Computed values

Rh2IrZn8 [Immm]; r²SCAN; atomic volume: 14.0 Å³ per atom
Hf4RhAg [P4/mmm]; r²SCAN; atomic volume: 19.6 Å³ per atom
MoFePb2O6 [No. 225]; mBEEF; atomic volume: 12.6 Å³ per atom
GaSnCsF6 [No. 1], uniaxial [001] strain of -3.6%; SG4; atomic volume: 18.4 Å³ per atom
ordered Hf0.5Zr0.5CuSi2 [No. 99]; r²SCAN; atomic volume: 15.3 Å³ per atom
Sn4SSeTe2 [P4mm]; PET-OMat-S (machine-learned potential); atomic volume: 29.9 Å³ per atom
Ni8LiSi8Te8 [No. 166]; r²SCAN; atomic volume: 18.5 Å³ per atom
Pd13Te3 [No. 227]; r²SCAN; atomic volume: 16.3 Å³ per atom; vs observed: volume 15.88 Å³/atom (diffraction)
TaLaSr2O6 [No. 148]; SevenNet-0 (machine-learned potential); atomic volume: 15.6 Å³ per atom
NiGe14Si17 [No. 6]; r²SCAN; atomic volume: 20.9 Å³ per atom
Cs3H2F [No. 139]; PBEsol; atomic volume: 28.6 Å³ per atom
ordered Sc0.25Al0.75N [No. 38], at 5 gigapascals; PET-MAD-S 1.6 (machine-learned potential); atomic volume: 11.1 Å³ per atom